Task: estimate the r2SCAN+rVV10 result for amorphous Si37Te63 (remark: a learned potential made the glass).
Answer: harmonic heat capacity (500 K) 0.266 J/(g K) and harmonic heat capacity (600 K) 0.268 J/(g K)

Task: estimate the r2SCAN result for Ra2MgPoO6 (Fm-3m).
Answer: energy of formation -2.2 eV/atom

Task: estimate the r2SCAN result for YMgB14 (Imma).
Answer: reflectance (450 nm) 30 %, reflectance (550 nm) 24 %, reflectance (633 nm) 22 % and reflectance (650 nm) 23 %

Task: estimate the r2SCAN result for HfB₁₂ (#225).
Answer: vibrational free energy (50 K) 118 meV/atom, vibrational free energy (100 K) 117 meV/atom, vibrational free energy (200 K) 113 meV/atom, vibrational free energy (298 K) 105 meV/atom, vibrational free energy (600 K) 55 meV/atom and vibrational free energy (1000 K) -59 meV/atom

Task: estimate the r2SCAN+rVV10 result for CdInGaTe₂Se₂ (#5).
Answer: energy above hull 25 meV/atom, cohesive energy 3.07 eV/atom, density 5.49 g/cm³ and formation energy with spin-orbit coupling -0.575 eV/atom

Task: estimate the r2SCAN result for a neutral Ge monovacancy in Ca₅Ge₄ (#12) (Wyckoff position 4i (0.39, 0, 0.39), Ge-rich limit).
Answer: defect formation energy 1.8 eV

Q: What does r2SCAN give for bixbyite In₂O₃ (biaxial ε_∥ = +1.5%, (111) plane)?
A: The static permittivity is 11.

Q: What does r2SCAN give for Cd2Os(CN)6 (P-31m)?
A: The rms displacement along one axis at 298 K (Cd) is 0.105 Å, the rms displacement along one axis at 298 K (Os) is 0.086 Å, the rms displacement along one axis at 298 K (C) is 0.105 Å and the rms displacement along one axis at 298 K (N) is 0.130 Å.

Q: What does HSE06 give for MnCoPt₂ (#123) (remark: not the ground state)?
A: The density of states within about 0.4 eV of the Fermi level is 0.337 states/eV per atom, the spin polarisation near the Fermi level is -28.11 % and the largest spin moment on one atom is 4.158 μB.

Task: estimate the r2SCAN result for Y₂Al₃BN₆ (#146).
Answer: volume 13 Å³/atom

Q: What does RPBE give for a (210)-oriented In₂SbSe surface (#123)?
A: The surface energy is 0.2 J/m2.

Task: estimate the r2SCAN+U result for La3Al2VO9 (C2/m).
Answer: elastic constant (C44) 114 GPa, elastic constant (C55) 122 GPa, elastic constant (C66) 109 GPa, elastic constant (C15) 6.7 GPa, elastic constant (C25) -10.6 GPa and elastic constant (C35) 9.6 GPa

Task: estimate the r2SCAN+rVV10 shifted to the HSE06 gap result for Cs₃Pm₂SmTe₆ (#12).
Answer: refractive index at 589 nm (perpendicular to the ab plane) 2.64, refractive index at 589 nm (along a) 2.89 and refractive index at 589 nm (along b) 2.89

Q: What does r2SCAN+rVV10 give for the B3 BeTe(110)/cubic Si(110) heterojunction (remark: this method missed its lab check)?
A: The conduction offset (film less substrate) is 0.98 eV.

Task: estimate the r2SCAN result for NdErO₂(CN₂) (#156).
Answer: hole mass (in the ab plane) 3.7 m_e and hole mass (along c) 2.2 m_e

Q: What does r2SCAN+rVV10 give for Pb₆O₄(BO₃)(NO₃) (#59)?
A: The hole density of states mass is 8.4 m_e, the effective density of valence states at 300 K is 6.1e+20 per cm³ and the distance to the next valence band is 0.00 eV.

Q: What does r2SCAN give for WCo₂Ni₆ (#12)?
A: The site moments (W) is -0.22 μB and the site moments (Co) is 1.54 μB.

Q: What does r2SCAN give for Ti₅NbGa₄ (#123)?
A: The width of hyperbolic range is 0.00 eV and the mean interband ε2 from 800 to 2500 nm is 41.

Task: estimate the r2SCAN result for Ca₂Ag₃In₂ (#12).
Answer: permittivity at 633 nm (ε1) -14 and permittivity at 633 nm (ε2) 13

Q: What does r2SCAN+rVV10 give for CrSn₃Se₆ (#146)?
A: The shear modulus is 19.0 GPa, the Young's modulus is 51.4 GPa, the Poisson ratio is 0.35, the density is 5.75 g/cm³, the hydrostatic bulk modulus is 56.6 GPa and the universal anisotropy index is 0.55.

Q: What does r2SCAN give for ScZn₂Si₂ (#12)?
A: The reflectance (450 nm) is 50 %, the reflectance (550 nm) is 52 %, the reflectance (633 nm) is 53 % and the reflectance (650 nm) is 54 %.

Task: estimate the r2SCAN+rVV10 result for Y₇RuI₁₂ (#148).
Answer: states at the Fermi level per eV per atom of its element (Y 4d) 0.55, states at the Fermi level per eV per atom of its element (Ru 4d) 0.023 and states at the Fermi level per eV per atom of its element (I 5p) 0.038

Q: What does r2SCAN+U shifted to the HSE06 gap give for RbMnP₃O₉ (#62)?
A: The refractive index at long wavelengths is 1.55, the electronic permittivity is 2.39, the refractive index at 589 nm is 1.56, the birefringence at long wavelengths is 0.023, the birefringence at 589 nm is 0.024 and the Abbe number is 74.

Task: estimate the r2SCAN result for Ca₂In₆Sn (#164).
Answer: mean Bader charge (Ca) 1.38 e, mean Bader charge (In) -0.39 e and mean Bader charge (Sn) -0.41 e

Task: estimate the r2SCAN+rVV10 result for Y₃SiTe₂ (#12).
Answer: density 5.48 g/cm³, energy above competing phases 58 meV/atom, cohesive energy 5.21 eV/atom and states at Fermi level 0.33 per eV per atom

Task: estimate the HSE06 result for CsAsCl₆ (#15).
Answer: calculated least direct gap 2.57 eV and calculated band gap with spin-orbit coupling 2.56 eV

Q: What does r2SCAN+U give for CoInGaO₄ (#74) (T = 300 K)?
A: The cubic forces at classical thermal displacements percent of harmonic is 17, the four phonon percent of heat carrying phonons scattering is 5 and the tunnelling percent of conductivity is 2.

Q: What does HSE06 give for substitutional S neighboring substitutional As in diamond-cubic Ge (#227) (remark: shallow levels aren't counted)?
A: The only stable charge is 1 e.

Task: estimate the r2SCAN result for Cs₂TeO₂F₄ (#12).
Answer: volume 19 Å³/atom

Task: estimate the a Pourbaix diagram (r2SCAN, with tabulated energies of ions and oxides) result for LiSrO (P4/nmm) (pH: 7).
Answer: driving force to decompose in water at pH 7 and 1.23 V 2.09 eV per atom, share of its atoms other than O and H that dissolve or leave as gas at pH 7 and 1.23 V 100 % and volume of the solids with oxygen that it turns into at pH 7 and 1.23 V, over its own 0.0

Task: estimate the r2SCAN with spin–orbit coupling result for electron transport in Ba₂Zr₃O₈ (#12).
Answer: Seebeck coefficient at 900 K (doping 1e+18 per cm³) -749 μV/K, Seebeck coefficient at 900 K (doping 1e+19 per cm³) -550 μV/K, Seebeck coefficient at 900 K (doping 1e+20 per cm³) -354 μV/K and Seebeck coefficient at 900 K (doping 1e+21 per cm³) -175 μV/K

Task: estimate the r2SCAN result for Ni₃Rh₃Pt (#148).
Answer: mean Bader basin volume (Ni) 10.5 Å³, mean Bader basin volume (Rh) 14.0 Å³ and mean Bader basin volume (Pt) 16.3 Å³